DFT results

compound & space group & case & theory & remark & bulk modulus [GPa] & observed \\
\hline
Al2AsGaP2 & I-4m2, tetragonal & - & GFN1-xTB (tight binding) & - & 68 & - \\
EuLiSb & P-6m2, hexagonal & - & r2SCAN+rVV10 & - & 37 & - \\
marcasite-type FeSe2 & - & - & GGA-PBEsol & - & 139 & bulk modulus 114.1 GPa (marcasite type (ferroselite), single crystal, 298 K, third-order Birch-Murnaghan fit, pressure derivative fixed at 4.6, X-ray diffraction under pressure) \\
CuIrMoW & Pmm2, orthorhombic & - & r²SCAN & - & 290 & - \\
RhCuAl3 & P-3m1 & - & SevenNet-l3i5 (machine-learned potential) & - & 128 & - \\
half-Heusler GePtTi & - & under 12 GPa pressure & PET-OMAD-S (machine-learned potential) & - & 216 & - \\
HgNaSc2Te4 & P4/mmm, tetragonal & - & PET-OMAD-S (machine-learned potential) & - & 55 & - \\
HfMoSi & Pnma, orthorhombic & NM calculation & GGA-PBE & - & 187 & - \\
ordered In0.5Al0.5Sb & P-4m2, tetragonal & - & GGA-PBEsol & - & 48 & - \\
wurtzite HgTe & - & - & LDA & - & 47 & HgTe (zincblende, F-43m): bulk modulus 43 GPa \\
rocksalt SnTe & Fm-3m, cubic & - & PET-OMAD-S (machine-learned potential) & - & 44 & bulk modulus 37.8 GPa (isotropic average of measured elastic constants) \\
Eu2Ir3OsSi4 & P-4m2, tetragonal & - & GGA-PBE & - & 136 & - \\
Br2ClCs3 & P-3m1, trigonal & - & GGA-PBEsol & - & 17 & - \\
Au3Cd2Pd2Si3 & P2/m, monoclinic & - & PET-OMat-S (machine-learned potential) & - & 104 & - \\
NTi & Fm-3m, cubic & lattice parameters set to HfN values & LDA & - & 118 & unstrained NTi (Fm-3m): bulk modulus 270 GPa (polycrystal, 298 K) \\
Zr2Tl & I4/mcm & - & r²SCAN & - & 104 & - \\
Ag3LiO2 & Ibam, orthorhombic & - & r²SCAN & - & 80 & - \\
galena (PbS) & Fm-3m & - & GGA-PBE & - & 53 & bulk modulus 59.3 GPa (galena) \\
GeSi3VW & P4mm, tetragonal & - & GGA-PBEsol & - & 196 & - \\
Al2CoRh & C2/m, monoclinic & - & PET-OMat-S (machine-learned potential) & not the ground state & 152 & - \\
Pb4SnS5 & C2/m & - & MACE-MPA-0 (machine-learned potential) & - & 50 & - \\
ordered TaAs0.5P0.5 & Pc, monoclinic & - & PET-OMAD-S (machine-learned potential) & - & 192 & - \\
zincblende SeZn & F-43m, cubic & - & PET-OMAD-S (machine-learned potential) & - & 62 & bulk modulus 62 GPa (zincblende, ultrasonic) \\
C3HfTi2 & P-3m1, trigonal & - & GGA-PBEsol & - & 257 & - \\
InN4Ti3 & Pm-3m, cubic & - & GFN1-xTB (tight binding) & - & 235 & - \\
HgLuSn & F-43m, cubic & - & PET-OMAD-S (machine-learned potential) & - & 64 & - \\
O3SiSr & Pbcm, orthorhombic & - & r2SCAN+rVV10 & - & 88 & O3SiSr (Pm-3m): bulk modulus 211 GPa (diamond-anvil cell P-V data) \\
CuIr & P4/mmm, tetragonal & - & GGA-PBE & - & 228 & - \\
β-AlCo & - & - & LDA & - & 208 & bulk modulus 162 GPa (CsCl type) \\
RuSiW & F-43m, cubic & - & r²SCAN & - & 241 & - \\
CdHgSr & P6_3/mmc, hexagonal & - & r²SCAN & - & 36 & - \\
Al2InN3 & P3m1, trigonal & +1.5% (0001) biaxial strain & GGA-PBEsol & - & 158 & - \\